| crystal | symmetry | experiment | method | remark | result |
|---|---|---|---|---|---|
| Co₂WSi₂ | Fmmm | - | SevenNet-l3i5 (machine-learned potential) | - | elastic tensor component C11 203.5 GPa; elastic tensor component C12 272.8 GPa; elastic tensor component C13 171.9 GPa; elastic tensor component C33 328.9 GPa; elastic tensor component C44 16.35 GPa |
| rhombohedral Bi2Te3 | R-3m | C11 = 68.47 GPa (single crystal, 300 K, sound velocity), C12 = 21.77 GPa (single crystal, 300 K), C13 = 27.04 GPa (single crystal, 300 K, sound velocity), C33 = 52 GPa (Brillouin scattering near the c axis), C44 = 27.4 GPa (at room temperature, on a single crystal), C66 = 23.35 GPa (single crystal, 300 K, sound velocity) | AM05 | it relaxed far from the starting structure; from a calculation that gave no moduli | elastic tensor component C11 35.9 GPa; elastic tensor component C12 8.9 GPa; elastic tensor component C13 0.2 GPa; elastic tensor component C33 0.4 GPa; elastic tensor component C44 0.1 GPa; elastic tensor component C66 13.5 GPa |